First-principles data

Task: estimate the HSE06 result for La3P2(11-20) surface [R-3m] (film thickness 8.3 Å).
Answer: E_vac − EF 2.58 eV

Task: estimate the r²SCAN result for Zr2O(AsO4)2 [Cmce] (T = 300 K).
Answer: κL ∥ a (within one 100 nm grain) 2.8 W/m·K, κL ∥ b (within one 100 nm grain) 2.9 W/m·K and lattice thermal conductivity along the c axis within a single 100 nm grain 2.6 W/m·K

Q: What does r2SCAN with HSE06 band edges give for InBi on 6H-SiC(000-1) (remark: this method failed its lab check)?
A: The electron barrier height is 2.22 eV and the hole barrier height is 0.69 eV.

Task: estimate the r2SCAN+rVV10 result for Cr3Te4 [C2/m].
Answer: elastic shear modulus 30.7 GPa, E 77.9 GPa, Poisson's ratio 0.27, crystallographic density Dx 6.44 g/cm3, bulk modulus 56.5 GPa and universal anisotropy 0.22
As measured, it has a bulk modulus of 43 GPa (powder, synchrotron XRD in diamond anvil cell to 30 GPa).

Q: What does HSE06 give for Y5CS5 [P-1]?
A: The electronic density of states near the Fermi level (within about 0.4 eV) is 0.180 states/eV per atom.

Task: estimate the r2SCAN+U result for K2CrH2F8 [P21/c].
Answer: T_Curie 0.64 K, mean-field estimate of the ordering temperature 1.3 K, Curie–Weiss θ 1.3 K, energy span of the magnon dispersion 0.65 meV, spin wave stiffness D 0.95 meV Å² and Aex 0.00 pJ/m

Task: estimate the HSE06 + spin-orbit coupling result for electrons in Mg2TeSe [Cm].
Answer: maximum power factor divided by relaxation time at 300 K 3.1 ×10¹⁰ W/(m K² s), maximum power factor divided by relaxation time at 600 K 12 ×10¹⁰ W/(m K² s) and maximum power factor divided by relaxation time at 900 K 23 ×10¹⁰ W/(m K² s)

Task: estimate the GGA-PBEsol result for CdSn2Se2Te [P3m1] ((0001) in-plane biaxial strain of -3%).
Answer: average volume per atom 25.9 Å³/atom

Task: estimate the r²SCAN result for V2NiPd9 [P4/mmm].
Answer: DOS(EF) 1.12 per eV per atom

Q: What does HSE06 give for LiCaPuO5 [C2/c]?
A: The calculated energy gap is 3.08 eV.

Q: What does r2SCAN+rVV10 give for SnWS2Se2 [P-6m2]?
A: The crystallographic density Dx is 6.740 g/cm3, the average distance from each atom to its closest neighbor is 2.562 angstrom, the lattice parameter a is 3.441 angstrom, the c-axis length is 12.61 angstrom and the mean W-site bond distance (CN = 6) is 2.562 angstrom.

Q: What does r2SCAN+rVV10 give for niobium tetratelluride [P4/mcc]?
A: The incompressibility is 42 GPa.

Task: estimate the r²SCAN result for Gd2HfO5 [Pnma] (at 600 K).
Answer: third- to second-order force ratio F3/F2 in percent at classical thermal displacements 21, percent of heat-carrying phonon scattering due to four-phonon processes 7 and percentage contribution of tunneling to thermal conductivity 19

Task: estimate the r2SCAN+rVV10 result for C18H18Cu3N18Na2O6 [P-1].
Answer: C24 4.3 GPa, C25 1.2 GPa, C26 -2.9 GPa, C34 3.3 GPa, C35 1.9 GPa and C36 5.1 GPa

Q: What does r²SCAN give for AgIn2S4 [Fd-3m]?
A: The average volume per atom is 22.6 Å³/atom.

Q: What does r²SCAN give for PdCu3Zn4 [I4/mmm]?
A: The shortest Cu–Zn distance is 2.53 angstrom and the shortest Pd–Zn distance is 2.61 angstrom.

Q: What does PBEsol+SOC give for Fe2Pt [P-3m1] (at 5 GPa)?
A: The electronic density of states near the Fermi level (within about 0.2 eV) is 1.205 states/eV per atom, the maximum local spin moment is 2.767 μ_B and the max. abs. orbital moment on a single atom is 0.099 μ_B.

Task: estimate the SevenNet-0+D3(BJ) (machine-learned potential) result for C4H12Br4CuN2 [C2/c] (at 3 GPa).
Answer: softest optical mode frequency at q = 0 (negative if unstable) 34.54 cm-1

Q: What does r²SCAN give for MnSb2O6 [P-31m]?
A: The maximum local spin moment is 4.591 μ_B.
Measurements on MnSb2O6 (P321) find an ordered moment of 4.12 μB (for Mn, 6 K, neutron powder diffraction).

Task: estimate the rev-vdW-DF2 result for tantalum(IV) telluride [P-6m2].
Answer: crystallographic density Dx 9.09 g/cm3, E_compound − E_competing phases 39 meV per atom and electronic DOS g(EF) 0.96 per eV per atom
Experimentally, TaTe2 (monoclinic, C2/m) has a density of 9.16 g/cm³.

Q: What does r2SCAN0 give for K4Nb2S11 [Pca21] (on the r2SCAN+rVV10 structure)?
A: The calculated energy gap is 3.18 eV.

Q: What does GGA-PBEsol give for Sr2Sb3AsP2 [P1]?
A: The calculated energy gap is 0.00 eV.

Q: What does r²SCAN give for ordered Pd2Al1.5Ga1.5 [P2/c] (SL with (m, n) = (2, 2)) (remark: doubtful)?
A: The electronic density of states near the Fermi level (within about 0.4 eV) is 0.248 states/eV per atom.

Task: estimate the PET-MAD-S 1.6 (machine-learned potential) result for ordered Ga0.4Al0.6N [I4/mmm] (+1.2% shear, axes [110] and [001]).
Answer: strain energy per atom 1.062 meV per atom and τ_shear 3.221 GPa

Task: estimate the r²SCAN result for Hf2Ta4C3As3 [C2/c].
Answer: Vzz(Hf) -5.19 ×10²¹ V/m², Hf-site field-gradient asymmetry parameter 0.24, unsigned quadrupole coupling constant (QCC) of Hf 423 MHz and highest Hf NQR frequency 90.1 MHz

Q: What does r²SCAN give for CaAu2Al4 [Pnma]?
A: The total DOS at the Fermi energy calculated with SOC is 0.28 per eV per atom.

Task: estimate the r²SCAN result for Ba5Ta4O15 [P-3m1] (T = 600 K).
Answer: median mean free path of heat-carrying phonons 5.9 nm, median heat-carrier speed 2.4 km/s and median τph (heat carriers) 2.8 ps

Task: estimate the MS2 result for orthorhombic disilver chromate.
Answer: formation enthalpy -0.99 eV per atom
As measured, it has a formation enthalpy of -712.1 kJ/mol (298 K).

Task: estimate the r²SCAN result for CaRhPt [Imma].
Answer: ħω_p (intraband, unscreened) 4.62 eV, lowest principal unscreened plasma frequency 4.48 eV, lowest-energy plasmon 9.33 eV, localized surface plasmon resonance quality factor −ε1/ε2 at 633 nm 0.64, solar absorptivity of the opaque material 33 % and T_vis of a 10 nm film 24 %

Task: estimate the r2SCAN+rVV10 result for TaNi2TeSe [Pnma].
Answer: average volume per atom 18.5 Å³/atom

Task: estimate the r2SCAN + spin-orbit coupling result for NaPtIO6 [P-31c].
Answer: spin splitting of the valence band 0.00 meV, spin-splitting parameter α of the valence band 0.00 eV Å, conduction-electron spin splitting 0.00 meV and conduction-band spin-splitting coefficient α 0.00 eV Å

Task: estimate the r²SCAN result for scandium orthoborate [P2_1].
Answer: formation enthalpy -3.14 eV per atom